{"formula": "ZrRhPt6", "sg": "P4/mmm", "xc": "r2SCAN", "volume [Å³/atom]": 16}
{"formula": "GaHfCa", "sg": "P4/nmm, #129", "xc": "PBEsol", "density [g/cm³]": 6.566, "mean distance to the nearest neighbour [Å]": 2.893, "lattice constant a [Å]": 4.444, "lattice constant c [Å]": 7.385, "mean distance from the Hf site to its 4 nearest neighbours [Å]": 2.778}
{"formula": "KHoC2O6", "sg": "C2/c, #15", "xc": "r2SCAN", "bulk over shear modulus": 2.31, "longitudinal sound speed [km/s]": 4.96, "transverse sound speed [km/s]": 2.60, "mean sound speed [km/s]": 2.91, "Debye temperature [K]": 370, "minimum lattice thermal conductivity [W/(m K)]": 1.0}
{"formula": "AuTi2HfN", "sg": "P4/mmm, #123", "xc": "r2SCAN", "states at the Fermi level per eV per atom of its element (Hf 5d)": 0.42, "states at the Fermi level per eV per atom of its element (Ti 3d)": 0.81, "states at the Fermi level per eV per atom of its element (Au 5d)": 0.11, "states at the Fermi level per eV per atom of its element (N 2p)": 0.032}
{"formula": "zinc oxide", "sg": "F-43m, #216", "case": "-1.6% [110] uniaxial strain", "xc": "optB86b-vdW", "remark": "without LO-TO splitting", "top optical phonon [cm-1]": 390, "experiment": "ZnO (P63mc): highest zone-centre phonon = 552 cm⁻¹ (the silent B1 mode, at 10 K, by inelastic neutron scattering, on a single crystal)"}
{"formula": "AuCa", "sg": "Pnma, #62", "xc": "r2SCAN", "unscreened plasma energy of free electrons [eV]": 4.15, "least unscreened plasma energy over polarisations [eV]": 3.47, "lowest plasmon [eV]": 7.96, "plasmonic quality −ε1/ε2 at 633 nm": 1.1, "sunlight absorbed by an opaque piece [%]": 37, "daylight through a 10 nm film [%]": 52}
{"formula": "TaLaPbSrO6", "sg": "Cm, #8", "xc": "WC", "remark": "doubtful: it includes the strain energy of another functional's geometry", "energy of formation [eV/atom]": -2.7}
{"formula": "ZnAg2Cu", "sg": "Imm2, #44", "xc": "r2SCAN", "colour CIELAB (L*)": 95, "colour CIELAB (a*)": -5, "colour CIELAB (b*)": 18, "colour CIELAB (C*)": 19}
{"formula": "Ca3Zn9Al2", "sg": "Immm", "case": "(100) surface, ending in Ca3Zn9Al2 over Ca3Zn9Al2", "xc": "r2SCAN", "tensile surface stress averaged over directions [N/m]": 1.3}
{"formula": "VZn2IO7", "sg": "Pc, #7", "xc": "r2SCAN", "strongest infrared line [cm-1]": 658, "strongest infrared line's intensity [km/mol]": 1318, "total infrared intensity [km/mol]": 9370, "highest polar longitudinal frequency [cm-1]": 961}
{"formula": "C10H20CuN2O6", "sg": "P2_1/c, #14", "xc": "r2SCAN+rVV10 shifted to the HSE06 gap", "refractive index at 589 nm (at 13° from a)": 1.50, "refractive index at 589 nm (along b)": 1.52, "refractive index at 589 nm (at 36° from c)": 1.60}
{"formula": "SnNiNp", "sg": "Pnma, #62", "xc": "r2SCAN", "electrons per atom (filled shells, Sn 5s)": 1.3, "band centre from the Fermi level (filled shells, Sn 5s) [eV]": -7.77, "electrons per atom (filled shells, Sn 5p)": 2.8, "band centre from the Fermi level (filled shells, Sn 5p) [eV]": -2.69}
{"formula": "chalcopyrite cadmium germanium arsenide", "xc": "r2SCAN+rVV10", "bulk modulus [GPa]": 64, "experiment": "bulk modulus = 70 GPa"}
{"formula": "PuLi2SbS4", "sg": "P2/m, #10", "xc": "r2SCAN", "field gradient Vzz (Sb) [×10²¹ V/m²]": 2.10, "field gradient's asymmetry (Sb)": 0.54, "quadrupole coupling size (Sb) [MHz]": 27.6, "highest NQR line (Sb) [MHz]": 7.89}
{"formula": "Al5In2P3As4", "sg": "R3m, #160", "xc": "r2SCAN", "calculated smallest direct gap [eV]": 1.970}
{"formula": "SrMn6O11", "sg": "Cmc21", "xc": "r2SCAN+U shifted to the HSE06 gap", "refractive index at long wavelengths": 2.74, "electronic permittivity": 7.49, "refractive index at 589 nm": 4.01, "birefringence at long wavelengths": 0.276, "birefringence at 589 nm": 0.970, "onset of direct absorption at 1 per μm [eV]": 1.65}
{"formula": "pyrochlore Pt2Nd2O7(331)", "case": "top layer 2 O, then O", "xc": "r2SCAN", "work function [eV]": 5.3}
{"formula": "CoPdGe4", "sg": "R-3m", "xc": "r2SCAN", "resistivity times mean free path along worst axis [×10⁻¹⁶ Ω m²]": 21.2}
{"formula": "Nb6InS8", "sg": "P-3, #147", "xc": "r2SCAN", "field gradient Vzz (In) [×10²¹ V/m²]": -13.4, "field gradient's asymmetry (In)": 0.00, "quadrupole coupling size (In) [MHz]": 251, "highest NQR line (In) [MHz]": 41.8, "field gradient Vzz (Nb) [×10²¹ V/m²]": -2.93, "field gradient's asymmetry (Nb)": 0.65}
{"formula": "La6N2Se3S", "sg": "C2/m", "xc": "r2SCAN", "permittivity at 633 nm (ε1)": 0.46, "permittivity at 633 nm (ε2)": 1.8}
{"formula": "ferroelectric orthorhombic HfO2(110) with an orthorhombic SrV2O6(001) overlayer", "xc": "r2SCAN+rVV10 with HSE06 band edges", "valence offset (film less substrate) [eV]": -0.67, "conduction offset (film less substrate) [eV]": -2.51}
{"formula": "FeCaTl2F6", "sg": "I4/mmm, #139", "xc": "r2SCAN+U", "magnetisation [T]": 0.29}
{"formula": "AuBa2", "sg": "C2/m, #12", "xc": "r2SCAN+rVV10", "plasma frequency [eV]": 2.55, "rms Fermi velocity [×10⁵ m/s]": 3.32, "resistivity times mean free path [×10⁻¹⁶ Ω m²]": 27.2, "lowest plasma frequency [eV]": 2.11, "highest plasma frequency [eV]": 3.04, "resistivity times mean free path along best axis [×10⁻¹⁶ Ω m²]": 20.2}
{"formula": "PuYLi2Te4", "sg": "P2/m, #10", "xc": "r2SCAN+rVV10", "sizes of spin moments (with spin-orbit coupling, Pu) [μB]": 4.76}
{"formula": "V3WO20P4", "sg": "P2, #3", "xc": "r2SCAN+U+rVV10", "volume [Å³/atom]": 11}
{"formula": "CaFeO2", "sg": "P-421m", "xc": "r2SCAN+U", "volume [Å³/atom]": 13, "experiment": "CaFeO2 (P4/mmm): volume = 12.69 Å³/atom (diffraction)"}
{"formula": "strontium zinc oxide", "sg": "P4/mmm, #123", "xc": "SCAN", "calculated band gap [eV]": 0.0, "experiment": "SrZnO2 (Pnma): band gap = 3.95 eV (nanostructure, optical absorption edge)"}
{"formula": "In2MgSr4", "sg": "R-3m, #166", "xc": "r2SCAN", "resistivity times mean free path along worst axis [×10⁻¹⁶ Ω m²]": 44.9}
{"formula": "Pd5BaP3", "sg": "Cmcm, #63", "xc": "r2SCAN", "volume [Å³/atom]": 17}
{"formula": "CaAg6Ge2", "sg": "P4/mmm", "xc": "r2SCAN+rVV10, from the Fermi surface", "mean plasma frequency [eV]": 5.53}
{"formula": "ZnAg2GeTe4", "sg": "I-4, #82", "xc": "r2SCAN + SOC", "remark": "The undoped crystal's own electrons and holes change the coefficient by 10 μV/K or more up to 10¹⁹ per cm³ at 600 K and up to 10¹⁹ at 900 K, and the second set's often at heavier doping and lower temperature too. Those values, of which some even have their sign reversed, hang on the gap, and on giving electrons and holes the same relaxation time. r2SCAN usually makes a gap too narrow. HSE06 gives these bands a gap of 0.72 eV", "undoped conductivity over relaxation time (a, 300 K) [×10¹⁸ per Ω m s]": 0.0030, "undoped conductivity over relaxation time (a, 600 K) [×10¹⁸ per Ω m s]": 0.17, "undoped conductivity over relaxation time (a, 900 K) [×10¹⁸ per Ω m s]": 0.90, "undoped conductivity over relaxation time (c, 300 K) [×10¹⁸ per Ω m s]": 0.0041, "undoped conductivity over relaxation time (c, 600 K) [×10¹⁸ per Ω m s]": 0.18, "undoped conductivity over relaxation time (c, 900 K) [×10¹⁸ per Ω m s]": 0.84}
{"formula": "amorphous Ta2O5–ZrO2 (72.4 mol% Ta2O5, 27.6 mol% ZrO2)", "xc": "r2SCAN+rVV10", "remark": "a learned potential made the glass", "Cahill-Pohl minimum thermal conductivity at 300 K [W/(m K)]": 0.78, "Cahill-Pohl minimum thermal conductivity at high temperature [W/(m K)]": 0.84, "longitudinal speed of sound [km/s]": 4.10, "transverse speed of sound [km/s]": 2.25}